Computed values

Calculations on NiSi (nickel silicide) (No. 59) (shear strain of +1.12% between the [001] and [010] directions) with PBEsol+DMFT yield a Sommerfeld coefficient γ of 1.356 mJ/(mol K²). In experiments on unstrained NiSi (Pnma), the Sommerfeld coefficient is 1.73 mJ/(mol K²). With PBEsol+DMFT, we obtain for HfNiGe (hafnium nickel germanide) (No. 189) a Sommerfeld coefficient γ of 3.321 mJ/(mol K²). Calculations on the Ni-Co-Sn compound Ni2CoSn (No. 216) with PBEsol+DMFT yield a Sommerfeld coefficient γ of 10.436 mJ/(mol K²). Calculations on L10 CoPt (No. 123) (-2.25% equibiaxial strain in (001), other strain components zero) with PBEsol+DMFT yield a Sommerfeld coefficient γ of 27.68 mJ/(mol K²). Calculations on A15 V3Pt (Pm-3n) with PBEsol+DMFT yield a Sommerfeld coefficient γ of 21.844 mJ/(mol K²). Calculations on NiZn2Al6 (P-62m) with PBEsol+DMFT yield a Sommerfeld coefficient γ of 6.300 mJ/(mol K²). With PBEsol+DMFT, we obtain for the Nb-Ir-Co compound Nb2IrCo3 (No. 166) (using the Zr2IrCo3 cell parameters) a Sommerfeld coefficient γ of 32.862 mJ/(mol K²). With PBEsol+DMFT, we obtain for Au5NiP (gold nickel phosphide) (No. 123) (remark: doubtful: differences from other cells or methods may come from unequal k-meshes, smearings or other settings) a Sommerfeld coefficient γ of 17.990 mJ/(mol K²). Calculations on Ni3Te4 (nickel telluride) (No. 166) with PBEsol+DMFT yield a Sommerfeld coefficient γ of 10.738 mJ/(mol K²). With PBEsol+DMFT, we obtain for the Mo-Pd compound Mo2Pd3 (No. 139) a Sommerfeld coefficient γ of 14.570 mJ/(mol K²). With PBEsol+DMFT, we obtain for Nb2TaC3 (niobium tantalum carbide) (No. 71) a Sommerfeld coefficient γ of 4.752 mJ/(mol K²). With PBEsol+DMFT, we obtain for CrRu2Ga (Fm-3m) a Sommerfeld coefficient γ of 20.064 mJ/(mol K²). Calculations on the Mn-Fe compound MnFe (No. 166) with PBEsol+DMFT yield a Sommerfeld coefficient γ of 15.424 mJ/(mol K²). Calculations on VSn2Pt2S10 (vanadium tin platinum sulfide) (No. 164) with PBEsol+DMFT yield a Sommerfeld coefficient γ of 53.22 mJ/(mol K²). With PBEsol+DMFT, we obtain for ScPd2Ga4 (R-3m) (+1% uniaxial strain along [11-20]) a Sommerfeld coefficient γ of 5.985 mJ/(mol K²). With PBEsol+DMFT, we obtain for the Ti-Ta-Fe compound TiTa4Fe5 (No. 123) a Sommerfeld coefficient γ of 71.30 mJ/(mol K²). Calculations on SmNiO3 (samarium nickel oxide) (No. 221) (starting from the Pm-3m structure) with PBEsol+DMFT yield a Sommerfeld coefficient γ of 6.745 mJ/(mol K²). With PBEsol+DMFT, we obtain for A15 V3Ir (No. 223) a Sommerfeld coefficient γ of 7.724 mJ/(mol K²). Calculations on CoNiZn2 (Fm-3m) with PBEsol+DMFT yield a Sommerfeld coefficient γ of 9.040 mJ/(mol K²). Calculations on YCoP2 (I-4m2) with PBEsol+DMFT yield a Sommerfeld coefficient γ of 8.672 mJ/(mol K²). Calculations on Mg2TiAu3 (P4/mmm) with PBEsol+DMFT yield a Sommerfeld coefficient γ of 18.402 mJ/(mol K²). With PBEsol+DMFT, we obtain for 1T-PdTe2 a Sommerfeld coefficient γ of 3.549 mJ/(mol K²). When it is measured, the Sommerfeld coefficient is 6 mJ/(mol K²) (from 0.4 to 3 K, from the normal state's heat capacity, on a single crystal). With PBEsol+DMFT, we obtain for MgTi2C (magnesium titanium carbide) (No. 166) (shear strain of +5.4% between the [11-20] and [0001] directions) a Sommerfeld coefficient γ of 4.604 mJ/(mol K²). With PBEsol+DMFT, we obtain for a film with its surfaces parallel to the (110) planes of V-Fe-Ga compound VFeGa (approximately 10 Å thick, with In on the outermost Ga sites) a Sommerfeld coefficient γ of 8.001 mJ/(mol K²).